AuPdS4V2 (space group P-3m1) was studied in DFT (r2SCAN), where its bulk modulus B equals 88 GPa. Al3C6Hf4 (space group P6_3/mmc) was studied in DFT (r2SCAN), where its bulk modulus B equals 217 GPa. AuGaZn2 (space group P4/mmm) was studied in DFT (PBEsol), where its bulk modulus B equals 100 GPa. Within DFT (r2SCAN), Li2Mn4N3 (space group P2_1/c) is found to have a bulk modulus B of 98 GPa. CoPd2 (space group Pnma) was studied in PET-OMat-S (machine-learned potential), where its bulk modulus B equals 148 GPa. RhRu3Ti4 (space group Pmmm) was studied in DFT (r2SCAN), where its bulk modulus B equals 225 GPa. GaMgPdSc (space group F-43m) was studied in DFT (r2SCAN), where its bulk modulus B equals 93 GPa. Within DFT (r2SCAN), Bi2IO4Pr (space group P4/mmm) is found to have a bulk modulus B of 68 GPa. Within PBEsol+D3(BJ)-ATM, Ag2KRbSe2 (space group P4mm) is found to have a bulk modulus B of 37 GPa. Within DFT (r2SCAN), AgF6Rh (space group P-1) is found to have a bulk modulus B of 30 GPa. Within DFT (PBEsol), MAX-phase Cr2GaN is found to have a bulk modulus B of 185 GPa. Within r²SCAN+U, hulsite (BFe3O5) is found to have a bulk modulus B of 175 GPa. Within r²SCAN+D3, orthorhombic samarium aluminate is found to have a bulk modulus B of 204 GPa. Experimentally, it has a bulk modulus of 198 GPa (orthorhombic perovskite, Brillouin scattering). Within PET-OMAD-S (machine-learned potential), Cu2Si (space group Immm) is found to have a bulk modulus B of 147 GPa. C3Mo2N3Ta2W2 (space group Imm2) was studied in DFT (r2SCAN), where its bulk modulus B equals 376 GPa. Within WC, Cs3FH2 (space group Cmmm) is found to have a bulk modulus B of 16 GPa. Within DFT (r2SCAN), Se4TaTi2 (space group C2/m) is found to have a bulk modulus B of 80 GPa. SiB5C (space group Cm) was studied in DFT (r2SCAN), where its bulk modulus B equals 213 GPa. Nb3Sb2Te5 (space group I-43m) was studied in r²SCAN+rVV10, where its bulk modulus B equals 102 GPa. Within DFT (r2SCAN), BaGePd (space group P2_13) is found to have a bulk modulus B of 62 GPa. La3BiCu2O8 (space group P4mm) was studied in DFT (r2SCAN), where its bulk modulus B equals 136 GPa. Ca2MoO4 (space group Pbca) was studied in r²SCAN+U, where its bulk modulus B equals 142 GPa. Within DFT (r2SCAN), BaCaSi2 (space group Pmc2_1) is found to have a bulk modulus B of 40 GPa. Within MS2, tistarite (titanium(III) oxide) is found to have a bulk modulus B of 228 GPa. In the lab, it shows a bulk modulus of 208 GPa.